Simulation summary

* BiVO4 (space group C2): r2SCAN+D3(BJ)-ATM volume per atom 15.0 Å³ per atom [experimental value: BiVO4 (Pbcn): volume = 13.44 Å³/atom (diffraction)]
* Sc₂Ga₄O₉ (space group P6₃/mcm, hexagonal): r2SCAN volume per atom 10.7 Å³ per atom
* beta-AgAlO₂: r2SCAN volume per atom 12.7 Å³ per atom [experimental value: volume = 12.73 Å³/atom (diffraction)]
* Sn₄Pb₂SiC (space group I4̄, tetragonal): HSE06 volume per atom 28.1 Å³ per atom
* Sr₂ZrOsO₆ (space group C2/m, monoclinic): r2SCAN volume per atom 13.1 Å³ per atom
* Pb₃SeTe₂ (space group P3̄m1, trigonal): SCAN volume per atom 32.5 Å³ per atom
* beta-NbNO: r2SCAN volume per atom 10.7 Å³ per atom [experimental value: volume = 10.65 Å³/atom (diffraction)]
* SrZn₇O₈ (space group P3m1, trigonal): HSE06 volume per atom 12.9 Å³ per atom
* K2AcSbSe4 (space group P2/m): BLYP volume per atom 34.7 Å³ per atom
* ZnInTe (space group Pnma, orthorhombic): r2SCAN+rVV10 volume per atom 26.7 Å³ per atom
* Lu (space group P6₃/mmc, hexagonal), uniaxial strain ∥ [112̄0]: +1.5%: HSE06 volume per atom 30.8 Å³ per atom [experimental value: unstrained Lu (P63/mmc): volume = 29.50 Å³/atom (diffraction)]
* Cu₂GaBSe₄ (space group I4̄, tetragonal): HSE06 volume per atom 19.5 Å³ per atom
* Ta₃₇Se₃₀ (space group Pm, monoclinic): r2SCAN+rVV10 volume per atom 20.3 Å³ per atom
* VNiPt (space group Pmmn, orthorhombic): r2SCAN volume per atom 12.9 Å³ per atom
* Mg2Cu (space group Fddd): r2SCAN+rVV10 volume per atom 17.6 Å³ per atom [experimental value: volume = 18.22 Å³/atom (diffraction)]
* Ca₂ZrGeN₄ (space group P2/m, monoclinic), at a pressure of 4 GPa: MACE-MPA-0 (machine-learned potential) volume per atom 12.3 Å³ per atom
* Rb2GeTeO6 (space group R3): r2SCAN volume per atom 15.5 Å³ per atom
* CaYO(BO₃) (space group Pnma, orthorhombic): r2SCAN volume per atom 12.8 Å³ per atom
* rock-salt CaSe (space group Fm-3m): PBE volume per atom 26.4 Å³ per atom
* SrCu2In (space group R-3m): r2SCAN volume per atom 23.2 Å³ per atom
* Pb₂ZrMoO₆ (space group C2, monoclinic): r2SCAN+U volume per atom 14.0 Å³ per atom
* NaAl₅Ti₂O₁₂ (space group Pbam, orthorhombic): HSE06 volume per atom 10.1 Å³ per atom [experimental value: volume = 10.28 Å³/atom (diffraction)]
* Cr₂NbWN₄ (space group P3m1, trigonal), -0.8% isotropic strain within the (0001) plane: PBEsol volume per atom 10.8 Å³ per atom
* Sr₃Nb₃Mo₄Se₁₄F₃ (space group P6̄, hexagonal): r2SCAN volume per atom 23.1 Å³ per atom
* NdIr₄B₄ (space group P4₂/n, tetragonal): r2SCAN volume per atom 12.9 Å³ per atom [experimental value: volume = 12.81 Å³/atom (diffraction)]
* MnFe8Pd2Ni (space group Pmm2), +2.4% uniaxial strain along [001]: MACE-MPA-0 (machine-learned potential) volume per atom 12.5 Å³ per atom
* NiFeSe₄ (space group P2₁/c, monoclinic): r2SCAN volume per atom 17.1 Å³ per atom
* Ti3TeSe5 (space group P31m): rVV10 volume per atom 23.5 Å³ per atom
* Cs2NpO2F4 (space group C2/m): r2SCAN volume per atom 20.3 Å³ per atom
* V6IrGa (space group Amm2): r2SCAN volume per atom 13.4 Å³ per atom
* TbAgPb (space group P6₃mc, hexagonal): r2SCAN volume per atom 24.8 Å³ per atom
* MgZrRh (space group P4/nmm, tetragonal): r2SCAN volume per atom 18.2 Å³ per atom